QSGW with the vertex run on zircon-type TaBO4 finished: E_g (QSGW with vertex corrections) = 6.38 eV, minimum direct band gap from QSGW with vertex corrections = 6.43 eV
r2SCAN and r2SCAN+rVV10 run on SnP2Se6 (space group R3) (remark: signs depend on the cell's orientation) finished: linear electrooptic coefficient r33 (electronic only) = 3.98 pm/V, linear electrooptic coefficient r22 (electronic only) = -2.37 pm/V, linear electrooptic coefficient r11 (electronic only) = -0.29 pm/V, linear electrooptic coefficient r51 (electronic only) = -0.14 pm/V, linear electrooptic coefficient r41 (electronic only) = 0.00 pm/V, linear electrooptic coefficient r13 (electronic only) = -0.09 pm/V
rVV10 run on Fe2MgO4 (space group Imma) finished: isotropic shear modulus = 67.3 GPa, aggregate Young's modulus = 176 GPa, Poisson's ratio (polycrystalline average) = 0.309; vs experiment: Fe2MgO4 (alloy, Fd-3m): shear modulus 80.1 GPa (ultrasonics at 300 MPa)
r²SCAN run on SnIn3O6 (space group R-3) finished: bare Drude plasma energy = 3.54 eV, lowest of the three principal unscreened plasma energies = 3.46 eV, lowest-energy plasmon = 1.80 eV, interband transition threshold = 4.91 eV, width of the transparent window on the high-energy side of the plasmon = 3.11 eV, opaque-surface solar absorptance α_sol = 55 %
r2SCAN+rVV10 run on Au(111) [Fm-3m] on top of TiSe(10-10) [P6_3/mmc] finished: work of separation W_sep = 1.20 J/m², minimum atom–atom distance between film and substrate = 2.59 angstrom, V_CPD = 1.43 eV
r²SCAN run on Ni3Fe (space group I4/mmm), dilute Mn dopant (remark: it replaces Fe; with a chemical potential of -0.24 eV for the replaced atom) finished: solution energy E_sol (elemental solute reference) = -0.46 eV
r2SCAN+rVV10 run on C13H13NO2S (space group P-1) finished: 2p-projected electron count per N site in the occupied bands = 3.1, centroid of the occupied N 2p PDOS (E_VBM = 0) = -6.21 eV, 3p-projected electron count per S site in the occupied bands = 3.9, centroid of the occupied S 3p PDOS (E_VBM = 0) = -3.93 eV
r2SCAN+rVV10 run on Rh(111) [Fm-3m] on top of MoO2(10-1) [P2_1/c] finished: work of separation W_sep = 2.32 J/m², minimum atom–atom distance between film and substrate = 1.98 angstrom, V_CPD = 0.285 eV
GGA-PBEsol run on Ta2Sr4O9 (space group P6_3/m) finished: min. optical phonon freq. at Γ (imag. as negative) = 31.40 cm⁻¹
r2SCAN+rVV10 run on Mo6LaTe8 (space group R-3) finished: absolute value of the nuclear quadrupole coupling constant of molybdenum = 1.95 MHz, maximum molybdenum nuclear quadrupole resonance (NQR) frequency = 0.568 MHz
r2SCAN+rVV10 run on Mn3SbTe3 (space group P6_3/m), T/K = 300 (remark: metallic, and in good metals electrons carry most of the heat; the lattice part leaves out scattering by electrons, so may be too high) finished: κ_lat (a axis) = 0.86 W/mK, lattice thermal conductivity along the b axis = 0.86 W/mK, phonon thermal conductivity parallel to c = 1.9 W/mK
r²SCAN run on α-WLa2O6(010) slab, O-terminated, with 2 O beneath, from the bulk band edges finished: VBM depth below vacuum = 6.5 eV
r²SCAN run on PdCo4S8 (space group C2/m) finished: C_abs/V of a small sphere in water (400–700 nm) = 16 μm²/μm³, C_abs/V of a small sphere in water (700–1350 nm) = 6.3 μm²/μm³
r²SCAN run on Ag6Si2O7 (space group P21) finished: electron effective mass m* = 0.59 mₑ
r²SCAN run on SrLaInO4 (space group Pca21) finished: C11 = 190 GPa, C12 = 92.3 GPa, C13 = 107 GPa, C22 = 150 GPa, C23 = 89.7 GPa, C33 = 167 GPa
PET-MAD-S 1.6 (machine-learned potential) run on Al2Ga3AsSb4 (space group R3m), uniaxial ε_[0001] = -2.4%, ε_⊥ = 0 finished: min. optical phonon freq. at Γ (imag. as negative) = 32.41 cm⁻¹
r²SCAN run on V3Cr3B8 (space group Pmm2) (remark: metallic, and in good metals electrons carry most of the heat) finished: ratio of bulk to shear moduli (K/G) = 1.14, longitudinal sound velocity = 10.2 km s⁻¹, transverse acoustic velocity = 6.49 km s⁻¹, average sound velocity = 7.14 km s⁻¹, T_D = 1054 K, lower limit of lattice thermal conductivity = 3.2 W/mK
r²SCAN run on VLa2N2 (space group C2/m) finished: 5d-projected electron count per La site in the occupied bands = 1.9, E_F-referenced center of mass of the occupied La 5d partial DOS = -2.35 eV, 4f-projected electron count per La site in the occupied bands = 0.2, E_F-referenced center of mass of the occupied La 4f partial DOS = -2.23 eV, 3d-projected electron count per V site in the occupied bands = 3.5, E_F-referenced center of mass of the occupied V 3d partial DOS = -2.38 eV
SevenNet-0+D3(BJ) (machine-learned potential) run on Bi3GaAl2Rb3H3 (space group R3), ε_[1-100] = +2%, uniaxial finished: E_strain = 0.798 meV per atom, uniaxial stress (+ tensile, − compressive) = 0.464 GPa
r²SCAN run on Sn2GaPd6 (space group P-62m) finished: C_abs/V of a small sphere in water (400–700 nm) = 18 μm²/μm³, C_abs/V of a small sphere in water (700–1350 nm) = 8.7 μm²/μm³
r²SCAN run on fergusonite NbLuO4 (space group C2/c), T/K = 600 finished: size of cubic forces relative to harmonic forces in per cent for classical thermal motion = 20, percentage contribution of four-phonon processes to the scattering of heat-carrying phonons = 13, percentage contribution of tunneling to thermal conductivity = 23
r2SCAN+rVV10 run on I4/m Nb21S8(110) on P63/mmc Pt2B(0001) finished: work of separation W_sep = 4.97 J/m², minimum atom–atom distance between film and substrate = 2.33 angstrom, V_CPD = -1.83 eV
r2SCAN+rVV10 run on glassy Zn-Ge-In-Sn-O (cation ratio Zn:Ge:In:Sn = 50:26:13:11) (remark: a learned potential made the glass) finished: mean Born charge of Ge = 3.43 e, mean Born charge of In = 3.24 e, mean Born charge of O = -1.97 e, mean Born charge of Sn = 3.95 e, mean Born charge of Zn = 2.19 e
HSE run on YAG (Al5Y3O12) (space group Ia-3d), molybdenum replacing yttrium (Mo_Y) finished: ε(−/0) − E_v = 5.34 eV, E_c − ε(−/0) = 0.97 eV
r²SCAN run on MoTiC (space group P31m) finished: average volume per atom = 13 Å3/atom
r2SCAN+rVV10 run on glassy Si-B-P-O (cation ratio Si:B:P = 67:28:5) (remark: a learned potential made the glass) finished: mean Born charge of B = 2.24 e, mean Born charge of O = -1.57 e, mean Born charge of P = 3.42 e, mean Born charge of Si = 3.24 e
GGA-PBEsol run on ZnCoPtTa (space group F-43m) (remark: not the ground state) finished: maximum spin magnetic moment on a single atom = 1.211 μB
r2SCAN+rVV10 run on NbRb2I4Br2 (space group C2/m) finished: separation of the two highest valence bands in the VBM spin channel = 0.69 eV
r²SCAN run on MgPt2Cu (space group Cmmm) finished: interband part of Im ε(ω) at a photon energy of 0.5 eV = 39, interband part of Im ε(ω) at a photon energy of 0.75 eV = 30, interband part of Im ε(ω) at a photon energy of 1 eV = 22, interband part of Im ε(ω) at a photon energy of 1.25 eV = 17, interband part of Im ε(ω) at a photon energy of 1.5 eV = 16, interband part of Im ε(ω) at a photon energy of 2 eV = 17
r²SCAN run on InCa3Na3P4 (space group P6_3mc) finished: maximum phonon frequency = 348 cm⁻¹, highest LO phonon frequency at Γ = 348 cm⁻¹, mean phonon frequency = 174 cm⁻¹, Debye temp. (from avg. phonon frequency) = 334 K, max. phononic bandgap width = 30 cm⁻¹, vibrational energy at 0 K = 32.4 meV per atom
SCAN0 run on ZrCu2Na2S4 (space group C2/m) finished: calculated direct band gap = 1.597 eV
r2SCAN with HSE06 band edges run on SrVO5SeF (space group Pbca), fluorine self-interstitial (F_i), in the growth limit that most favours this defect finished: defect formation enthalpy with the Fermi energy at midgap = 1.45 eV